Simulation summary

WVTa6 (I4/mmm)
functional: r²SCAN
N(E_F) with SOC: 0.91 per eV per atom
cohesive energy with SOC: 7.20 eV atom⁻¹

Tm2PbS4 (Pnma)
functional: r²SCAN
vibrational free energy F_vib at T = 50 K: 29 meV per atom
vibrational free energy F_vib at T = 100 K: 24 meV per atom
vibrational free energy F_vib at T = 200 K: 1 meV per atom
vibrational free energy F_vib at T = 298 K: -32 meV per atom
vibrational free energy F_vib at T = 600 K: -177 meV per atom
vibrational free energy F_vib at T = 1000 K: -429 meV per atom

TaW2MoSe8 (Imm2)
functional: BEEF-vdW
electronic density of states near the Fermi level (within about 0.4 eV): 0.328 states/eV per atom

La3NS3 (101) (Pnma), top layer S (out of LaS2), then LaS (out of LaS2) and La, from the bulk band edges
functional: r²SCAN
valence band maximum below the vacuum level: 5.2 eV

GaHf2N (R3m)
functional: r²SCAN
lattice constant a: 3.190 Å
c-axis length: 21.01 Å
mass density: 11.85 g/cm3
mean nearest-neighbour (NN) spacing: 2.395 Å
shortest Hf–neighbor distance in the first coordination shell: 2.221 Å
distance from hafnium to the furthest atom in its first coordination sphere: 2.258 Å

Nb3Te(110) (Pm-3n)/CaTiO3(100) (Pnma) stack
functional: r2SCAN+rVV10 with HSE06 band edges
remark: this method failed a lab check: a barrier's change between two metals on one substrate
electron injection barrier: 0.188 eV
hole injection barrier: 3.74 eV

Bi2V3(PO4)6 (P1)
functional: r2SCAN+U
per-atom electron population of the occupied P(3p) states: 1.0
barycentre of the filled part of the P 3p band referenced to the valence band edge E_v: -6.33 eV
per-atom electron population of the occupied O(2p) states: 5.0
barycentre of the filled part of the O 2p band referenced to the valence band edge E_v: -4.14 eV

BiAgCa2S4 (Fmm2)
functional: HSE
calculated band gap E_g: 1.3 eV

SnInZn2Pd4 (P4/mmm)
functional: r²SCAN
reflectivity (450 nm): 35 %
reflectivity (550 nm): 42 %
reflectivity (633 nm): 75 %
reflectivity (650 nm): 80 %

Ga4V2Sc (101) (I4/mmm), 8.0 Å slab
functional: DFT-LDA
electronic density of states near the Fermi level (within about 0.2 eV): 0.987 states/eV per atom

Sn3ZnSb2 (I-4m2)
functional: r2SCAN+rVV10
mass density: 5.69 g/cm3
ΔE vs. competing phases: 11 meV per atom
cohesive energy (E_coh): 2.99 eV atom⁻¹
density of states at the Fermi level: 0.01 per eV per atom

RbTl2SbO4 (Cm)
functional: r²SCAN
minimum antimony–oxygen bond distance d_min: 1.87 Å
minimum thallium–oxygen bond distance d_min: 2.48 Å
minimum rubidium–oxygen bond distance d_min: 2.67 Å

CdBa2As2 (Cmc2_1)
functional: OFR2
volume per atom: 32 Å³/atom
experimental value: volume = 32.18 Å³/atom (150 K, diffraction)

Zn2MgO3 (Cmc2_1)
functional: GGA-PBEsol
remark: without LO-TO splitting
highest optical phonon frequency at Γ: 537 cm-1

GaTi2LaC (P4/mmm)
functional: PET-OMat-S (machine-learned potential)
min. optical phonon freq. at Γ (imag. as negative): -99.41 cm-1

ordered Cs1.5K0.5Se (P-4m2)
functional: r²SCAN
electron band mass: 0.35 m_0

TiP-type HfP (P6_3/mmc)
functional: r²SCAN
imaginary part of the dielectric constant due to interband transitions at 3 eV: 8.8
imaginary part of the dielectric constant due to interband transitions at 5 eV: 11

MnP2S6 (C2), at 600 K
functional: r2SCAN+rVV10
median group velocity of heat-carrying phonons along the direction of lowest thermal conductivity: 1.9 km s⁻¹
κ-weighted median phonon lifetime for transport along the least conductive direction: 17 ps

Pd2ThSi2 (I4/mmm)
functional: r²SCAN
superconducting pairing gap: 0.042 meV
λ_L: 47 nm
coherence length in the superconducting state: 2200 nm
renormalized Sommerfeld coefficient γ_0(1 + λ_ep): 7.0 mJ/(K² mol of formula units)
total DOS at the Fermi level (both spins): 0.43 per eV per atom
free-carrier plasma frequency: 4.9 eV

ZnNiVO(PO4)2 (Pnma)
functional: HSE
calculated band gap E_g: 3.5 eV

C18H18N2O8 (P-1)
functional: r2SCAN+rVV10
E_above_hull: 178 meV per atom
cohesive energy (E_coh): 5.05 eV atom⁻¹
mass density: 1.61 g/cm3

SnIn14Sb (Amm2)
functional: r²SCAN
minimum indium–antimony bond distance d_min: 3.00 Å
minimum indium–tin bond distance d_min: 3.02 Å
In–In nearest-neighbor distance: 3.08 Å

InSe (Pnnm), at T = 600 K
functional: r2SCAN+rVV10
percentage ratio of third-order to harmonic forces under classical thermal sampling: 28
percentage share of four-phonon interactions in the scattering of heat-conducting phonons: 14
percentage contribution of tunneling to thermal conductivity: 6

GaZr3N2 (P63/mmc), neutral N vacancy
functional: r²SCAN
net moment change per monovacancy (ΔM_vac): 0.00 μB